triclinic C24H24MnN6O8S2 [P-1, #2]
functional: r2SCAN+rVV10 shifted to the HSE06 gap
index of refraction at 589 nm for polarization perpendicular to the ac-plane: 1.63
refractive index at 589 nm in a direction 22° from the a axis: 1.88
principal index of refraction at λ = 589 nm with vibration direction 31° from c: 2.82

triclinic Bi2AlSe2BrCl4 [P-1, #2]
functional: r2SCAN+rVV10 shifted to the HSE06 gap
refractive index approximately perpendicular to (001) at a wavelength of 589 nm: 2.51
refractive index at 589 nm in a direction 18° from the a axis: 2.78
real part of the refractive index for E ∥ b at 589 nm: 2.94

triclinic C14H9Cl2NO5 [P-1, #2]
functional: r2SCAN+rVV10 shifted to the HSE06 gap
RI at 589 nm (vibration direction 19° from b): 1.68
refractive index at 589 nm in a direction 46° from the a axis: 1.85
principal index of refraction at λ = 589 nm with vibration direction 27° from c: 2.09

orthorhombic NaCuPO4 [P2_12_12_1, #19]
functional: r2SCAN shifted to the HSE06 gap
n (E ∥ a, λ = 589 nm): 1.71
real part of the refractive index for E ∥ b at 589 nm: 1.68
refractive index nc at 589 nm: 1.73

orthorhombic Ga2Se3
functional: r2SCAN+rVV10 shifted to the HSE06 gap
n (E ∥ a, λ = 589 nm): 2.82
real part of the refractive index for E ∥ b at 589 nm: 2.86
refractive index nc at 589 nm: 2.90
observed: Ga2Se3 (F-43m): refractive index = 2.7 (Wemple-DiDomenico fit to the index from reflectance below the gap)

tetragonal CsYSe4 [P4/nbm, #125]
functional: r2SCAN+rVV10 shifted to the HSE06 gap
ordinary index no at 589 nm (E ⊥ c): 3.03
refractive index nc at 589 nm: 2.35

tetragonal Li4BaN2 [I4_1/amd, #141]
functional: r2SCAN shifted to the HSE06 gap
ordinary index no at 589 nm (E ⊥ c): 2.61
refractive index nc at 589 nm: 3.20

tetragonal Cs2TeI2Br4 [I4/mmm, #139]
functional: r2SCAN+rVV10 shifted to the HSE06 gap
ordinary index no at 589 nm (E ⊥ c): 2.48
refractive index nc at 589 nm: 3.04

Fr2KH3 [Immm]
functional: r2SCAN+rVV10 shifted to the HSE06 gap
n (E ∥ a, λ = 589 nm): 1.83
real part of the refractive index for E ∥ b at 589 nm: 1.84
refractive index nc at 589 nm: 1.83

RbNaTcF6 [P-31c]
functional: r2SCAN shifted to the HSE06 gap
ordinary index no at 589 nm (E ⊥ c): 1.45
refractive index nc at 589 nm: 1.44

monoclinic K2ZrF6 [C2/c, #15]
functional: r2SCAN shifted to the HSE06 gap
principal index of refraction at λ = 589 nm with vibration direction 21° from c: 1.49
real part of the refractive index for E ∥ b at 589 nm: 1.51
refractive index at 589 nm in a direction 20° from the a axis: 1.52
observed: refractive index = 1.455 (monoclinic, at 589 nm)

orthorhombic PbB5O7F3 [Cmc2_1, #36]
functional: r2SCAN shifted to the HSE06 gap with spin–orbit coupling
n (E ∥ a, λ = 589 nm): 1.68
real part of the refractive index for E ∥ b at 589 nm: 1.59
refractive index nc at 589 nm: 1.67